Simulation summary

Task: estimate the r²SCAN with HSE06 band edges result for a C atom occupying an O lattice site (CO) in benitoite-type BaSi$_{4}$O$_{9}$ (Wyckoff position 6k (0.4, 0.26, 0.25), at the defect's most favourable chemical potential limit) (remark: further charges may be stable).
Answer: formation energy with Fermi level at valence band top (charge +1) 3.25 eV, formation energy with Fermi level at valence band top (charge 0) 4.20 eV and formation energy with Fermi level at valence band top (charge -1) 7.20 eV

Task: estimate the HSEsol result for KGeP (P6$_{3}$mc).
Answer: theoretical smallest direct gap 1.475 eV

Q: What does r²SCAN+U give for the (100) face of Zn$_{2}$VO(PO$_{4}$)$_{2}$ (I4cm) (outermost layer a half-occupied layer of VO, subsurface O)?
A: The surface energy is 0.64 J/m2.

Q: What does HSE06 give for Ra2AlCmO5 (P21/m)?
A: The theoretical least direct gap is 3.85 eV and the theoretical band gap with spin-orbit coupling is 3.44 eV.

Q: What does r²SCAN give for Ga7BN8 (Cm) (at 600 K)?
A: The lattice thermal conductivity (a) is 18 W/(m K), the lattice thermal conductivity (b) is 19 W/(m K) and the lattice thermal conductivity (c) is 18 W/(m K).

Task: estimate the r²SCAN+rVV10 result for the (01$\bar{1}$2) face of MnPSe$_{3}$ (R$\bar{3}$) (outermost layer a half-occupied layer of Se, subsurface Mn, 2 Se and P).
Answer: outer atoms move out from slab middle (Se) -0.01 Å

Q: What does r²SCAN give for O on P's site next to O on P's site in zinc-blende InP (F-43m)?
A: The lowest energy found relative to the nearest pair (charge +2, 5.91 Å apart) is -0.06 eV.

Q: What does HSE06 + spin-orbit coupling give for BiCuOSe (P4/nmm)?
A: The undoped Seebeck coefficient (600 K) is -328 μV/K and the undoped Seebeck coefficient (900 K) is -253 μV/K.

Task: estimate the r²SCAN+U result for Sr$_{2}$Cu(PO$_{4}$)$_{2}$ (C2/m).
Answer: mean Bader basin volume (Sr) 17.1 Å³, mean Bader basin volume (Cu) 13.3 Å³, mean Bader basin volume (P) 2.8 Å³ and mean Bader basin volume (O) 15.8 Å³

Task: estimate the r²SCAN+rVV10 result for C$_{24}$H$_{16}$Cu$_{4}$N$_{30}$ (P$\bar{1}$).
Answer: mean Bader basin volume (Cu) 10.6 Å³, mean Bader basin volume (C) 9.8 Å³, mean Bader basin volume (N) 13.6 Å³ and mean Bader basin volume (H) 6.0 Å³

Task: estimate the r²SCAN+rVV10 result for P6$_{3}$/mmc TaS$_{2}$(0001) grown on Fm$\bar{3}$m Ag(111).
Answer: work of separation 1.29 J/m², shortest distance across 2.60 Å and contact potential 1.67 eV

Task: estimate the r²SCAN+U result for Ba$_{2}$Ti$_{6}$O$_{13}$ (C2/m).
Answer: bulk modulus 137 GPa

Task: estimate the r²SCAN result for MnZn$_{2}$CoSe$_{4}$ (P$\bar{4}$2m) (remark: doubtful: the cells may be in different spin or electronic states, so their differences needn't come from the stated change).
Answer: density 5.020 g/cm³, mean distance to the nearest neighbour 2.489 Å, lattice constant a 5.732 Å, lattice constant c 5.643 Å and mean distance from Co to its 4 nearest neighbours 2.471 Å

Task: estimate the HSE06 result for TaTiRu$_{10}$ (Imm2).
Answer: volume 13.8 Å³/atom

In experiments on C12H14N4O6Zn (P-1) at ambient pressure, the volume is 9.92 Å³/atom (293 K, diffraction).
Task: estimate the r²SCAN+D3(BJ) result for C12H14N4O6Zn (P-1) (at 0.5 GPa).
Answer: volume 9.0 Å³/atom

Task: estimate the HSE06 result for the (102) surface of BaCaO₂ (Pnma) (Ba-terminated, with O, Ba and O beneath, from the bulk band edges).
Answer: surface ionization energy 4.08 eV

Task: estimate the r²SCAN result for Sn3SSeTe (Imm2).
Answer: lattice constant a 4.247 Å, lattice constant b 6.126 Å, lattice constant c 13.25 Å, density 5.730 g/cm³ and mean distance to the nearest neighbour 2.863 Å

Task: estimate the r²SCAN+rVV10 result for Ba$_{12}$Pt$_{5}$Ag (C2/m).
Answer: mean Bader basin volume (Ba) 46.0 Å³, mean Bader basin volume (Pt) 43.7 Å³ and mean Bader basin volume (Ag) 47.7 Å³

Q: What does r²SCAN+rVV10 give for Pr9Sb5O5 (P4/n)?
A: The mean Bader basin volume (Pr) is 21.3 Å³, the mean Bader basin volume (Sb) is 45.2 Å³ and the mean Bader basin volume (O) is 14.4 Å³.

In the lab, V2S3 (phase not stated) shows a density of 4.72 g/cm³ (294 K).
Task: estimate the r²SCAN result for V$_{2}$S$_{3}$ (P$\bar{1}$).
Answer: shear modulus 53.9 GPa, Young's modulus 130 GPa, Poisson ratio 0.20, density 3.82 g/cm³, hydrostatic bulk modulus 72.5 GPa and universal anisotropy index 0.15

Q: What does r²SCAN with HSE06 band edges give for the AuIn$_{2}$/GaN(000$\bar{1}$) contact (remark: this method failed its lab check)?
A: The electron barrier is 1.72 eV and the hole barrier is 1.43 eV.

Task: estimate the MGGAC result for SrGeV$_{2}$O$_{8}$ (C2/m).
Answer: theoretical smallest direct gap 4.051 eV

Task: estimate the r²SCAN+rVV10 result for Sr2LaIn2Sb4 (C2/m).
Answer: resistivity times mean free path along worst axis 81.6 ×10⁻¹⁶ Ω m²

Q: What does r²SCAN+rVV10 give for SrCd$_{2}$Br$_{6}$·8H$_{2}$O (P2$_{1}$2$_{1}$2)?
A: The field gradient Vzz (Sr) is 3.23 ×10²¹ V/m², the field gradient's asymmetry (Sr) is 0.43, the quadrupole coupling size (Sr) is 23.8 MHz, the highest NQR line (Sr) is 3.91 MHz, the field gradient Vzz (Cd) is -2.09 ×10²¹ V/m² and the field gradient's asymmetry (Cd) is 0.41.

Q: What does r²SCAN+rVV10 with HSE06 band edges give for Hg on Cd's site in HgCd2S3 (Cc) (site 4a at 0.5 0.08 0.5, in the growth that favours it most)?
A: The formation energy with Fermi level at valence band top (charge +2) is 0.44 eV and the formation energy with Fermi level at valence band top (charge 0) is 0.08 eV.

Q: What does PBEsol give for a Sn atom occupying an In lattice site (SnIn) (10-fold site) in RhIn$_{5}$ (I4/mcm) (1 out of 20) (remark: doubtful)?
A: The density of states within about 0.4 eV of the Fermi level is 0.388 states/eV per atom.

Q: What does PBEsol give for MoCoSi (P$\bar{6}$2m) (remark: doubtful)?
A: The phonon-limited resistivity at 300 K is 122.9 μΩ cm.

Q: What does r²SCAN+rVV10 give for Sc2CBr2 (P-3m1)?
A: The energy above hull is 0.0 meV/atom, the cohesive energy is 5.35 eV/atom and the density is 4.37 g/cm³.

Q: What does r²SCAN give for AgIrO$_{4}$ (P$\bar{1}$)?
A: The largest spin moment within a sphere is 0.53 μB.

Task: estimate the B1WC result for Y2ZnGeN4 (I-4) (on the lattice of Sc2ZnGeN4).
Answer: theoretical band gap 3.64 eV

Task: estimate the r²SCAN result for HfZr$_{2}$InB (P4/mmm).
Answer: states at the Fermi level per eV per atom of its element (Hf 5d) 0.77, states at the Fermi level per eV per atom of its element (Zr 4d) 0.80, states at the Fermi level per eV per atom of its element (In 5s) 0.00, states at the Fermi level per eV per atom of its element (In 5p) 0.015 and states at the Fermi level per eV per atom of its element (B 2p) 0.084

Q: What does r²SCAN give for CeTl$_{2}$Sn (P4/mmm)?
A: The states at the Fermi level per eV per atom of its element (Ce 5d) is 0.51, the states at the Fermi level per eV per atom of its element (Ce 4f) is 0.98, the states at the Fermi level per eV per atom of its element (Tl 6s) is 0.082, the states at the Fermi level per eV per atom of its element (Tl 6p) is 0.32, the states at the Fermi level per eV per atom of its element (Sn 5s) is 0.058 and the states at the Fermi level per eV per atom of its element (Sn 5p) is 0.35.